r2SCAN+D3(BJ) gives C4H8N2O2Se (P-1) (at 3 GPa) a V/N of 8.3 Å³/atom.

PET-OMat-S+D3(BJ) (machine-learned potential) predicts that As2SSe2 (R-3m) ([11-20] axis strained uniaxially by -1.2%) has a V/N of 21.7 Å³/atom.

r2SCAN+rVV10 gives CuAmCl6 (C2/m) a V/N of 25.2 Å³/atom.

DFT-r2SCAN predicts that Hf2ZrC2 (R-3m) has a V/N of 15.2 Å³/atom.

DFT-r2SCAN gives IrNi5Ti6 (C2/m) a V/N of 13.7 Å³/atom.

DFT-r2SCAN gives Zn5Pd3Y2 (C2/c) a V/N of 17.7 Å³/atom.

rVV10 predicts that Sn2ZnNa2S6 (Fdd2) has a V/N of 25.7 Å³/atom. Measurements on it find a volume of 25.28 Å³/atom (293 K, diffraction).

DFT-PBEsol gives AgLi4Y (F-43m) a V/N of 18.0 Å³/atom.

r2SCAN+D4 gives CuC2NH2Br (P-1) (biaxially strained by +1.2% in the (010) plane) a V/N of 13.5 Å³/atom. In the lab, unstrained CuC2NH2Br (P-1) shows a volume of 13.89 Å³/atom (120 K, diffraction).

r2SCAN+U gives ZrMnCa2O6 (P21/c) a V/N of 11.6 Å³/atom.

r2SCAN+rVV10 gives BaAgRbBr4 (P21/m) a V/N of 34.2 Å³/atom.

DFT-PBEsol predicts that MnSr3N3 (P63/m) (biaxially strained by +0.5% in the (0001) plane) has a V/N of 18.7 Å³/atom.

DFT-r2SCAN gives Sc2Pd5Ge (Pbam) a V/N of 15.9 Å³/atom.

mBEEF gives Zr2Si2TeSe (P4mm) (remark: doubtful: it relaxed to a cell whose proportions differ from the given one's by over 8%) a V/N of 22.8 Å³/atom.

rev-vdW-DF2 gives UO2 (Fm-3m) a V/N of 13.1 Å³/atom. Experimentally, UO2 (Fm-3m) has a volume of 13.63 Å³/atom (diffraction).

DFT-r2SCAN predicts that Ba4Mg3H14 (P-62m) has a V/N of 15.0 Å³/atom.

AM05 gives AlLaSeS (Pm) a V/N of 22.2 Å³/atom.

DFT-PBEsol predicts that HgCd2Mg2S5 (Cm) has a V/N of 23.9 Å³/atom.

DFT-PBEsol predicts that InNaSTe (Cc) has a V/N of 31.2 Å³/atom.

PET-MAD-S 1.6 (machine-learned potential) predicts that AlRhRuTi (F-43m) (biaxially strained by +1.2% in the (110) plane) has a V/N of 14.1 Å³/atom.

PET-OMAD-S (machine-learned potential) predicts that MgCd4Se5 (R3m) (+2.4% biaxial strain in the (0001) plane) has a V/N of 28.5 Å³/atom.

rVV10 predicts that Mo2HfSe8 (P-3m1) has a V/N of 29.0 Å³/atom.

MACE-MPA-0 (machine-learned potential) predicts that CdHgSeTe (Pm) (-0.8% uniaxial strain along [001]) has a V/N of 33.6 Å³/atom.

DFT-r2SCAN predicts that ScY2LaP4 (P2/m) has a V/N of 23.2 Å³/atom.